Calculated properties

HSE06 hybrid DFT predicts that Ni1 O7 P2 (P-1) has a computed band gap of 1.12 eV. r2SCAN meta-GGA gives As1 Cr1 Pd1 (Pnma) a magnetization of 0.79 T and a spin polarisation at the Fermi level of 3 %. r2SCAN meta-GGA predicts that the (001) surface of Y4Pd3Si (Pmm2) (ending in Y over Pd, Pd, Y, Y and Si and, on the other side, ending in Y over Pd) has an average surface formation energy of 0.98 J/m^2 and a mean tensile surface stress averaged over in-plane directions of 1.4 N/m. r2SCAN meta-GGA predicts that Ga1 Ir4 Mg1 Sc2 (P4/mmm) has an unscreened Drude plasma frequency ħω_p of 5.35 eV, a lowest volume plasmon energy Ep of 13.60 eV, a localized surface plasmon resonance quality factor −ε1/ε2 at 633 nm of 0.21, an opaque-surface solar absorptance α_sol of 43 %, a VLT (10 nm film) of 27 % and a hyperbolic bandwidth of 0.00 eV. As measured, TiO2 (I41/amd) has a band gap of 3.2 eV (anatase). r2SCAN+D4 gives anatase TiO2 (I41/amd) a computed band gap of 2.53 eV. r2SCAN+rVV10 predicts that Cs1 H1 Te1 (Amm2) has an a-axis hole mass mh,a of 0.65 m0, an effective hole mass along the crystallographic c axis of 5.6 m0 and a m*h,b of 5.9 m0. r2SCAN meta-GGA predicts that Al2 O9 Sb1 Sr3 (P-3m1) (remark: metallic, and in good metals electrons carry most of the heat) has a bulk-to-shear modulus ratio of 1.62, a longitudinal sound velocity of 7.50 km s⁻¹, a shear wave velocity of 4.36 km s⁻¹, an average sound velocity of 4.84 km s⁻¹, a ΘD of 638 K and a minimum lattice thermal conductivity of 1.8 W/m-K. HSE06 hybrid DFT predicts that C₃₂H₃₂N₂O₂ (P-1) has a computed band gap of 1.98 eV. r2SCAN meta-GGA gives Ti1 W1 (P2₁/m) a shear modulus of 53.1 GPa, a Young's modulus E of 146 GPa, a Poisson ratio (ν) of 0.37, a theoretical density of 11.9 g/cm3, a bulk modulus of 190 GPa and an A^U of 0.49. rVV10 gives C₈H₆N₂S₆ (P2₁/c) (at a pressure of 2 GPa) (remark: doubtful: the gap is so narrow that the bands may be inverted) an effective mass of electrons of 0.40 m0. HSE06 hybrid DFT predicts that KNaGeF6 (Pnma) has a computed Eg (direct) of 8.63 eV and a computed band gap including spin-orbit coupling of 8.63 eV. DFT (PBEsol) gives Pb1 Sr3 Te4 (Pmmm) a min. optical phonon freq. at Γ (imag. as negative) of 33.56 1/cm, a mean clamped-ion dielectric constant of 8.663 and a mean long-wavelength refractive index of 2.943. DFT (PBEsol) predicts that Sr2AlO3H (I4mm) (at 12 GPa) (remark: without LO-TO splitting) has a highest optical phonon frequency at Γ of 1078 1/cm. r2SCAN meta-GGA predicts that C5 Fe11 Mo6 (C2/m) has a density of states at the Fermi energy of 0.57 per eV per atom. r2SCAN meta-GGA gives Sc4InAl (P-6m2) a magnetization of 0.15 T and a spin polarisation at the Fermi level of 71 %. r2SCAN and r2SCAN+rVV10 predicts that H1 K3 O1 S4 W1 (Pmn2₁) (remark: signs depend on the cell's orientation) has a linear EO (Pockels) coefficient r13 of -1.75 pm/V, a linear EO (Pockels) coefficient r51 of -1.13 pm/V, a linear EO (Pockels) coefficient r42 of 0.97 pm/V, a linear EO (Pockels) coefficient r23 of -0.91 pm/V and a linear EO (Pockels) coefficient r33 of 0.01 pm/V.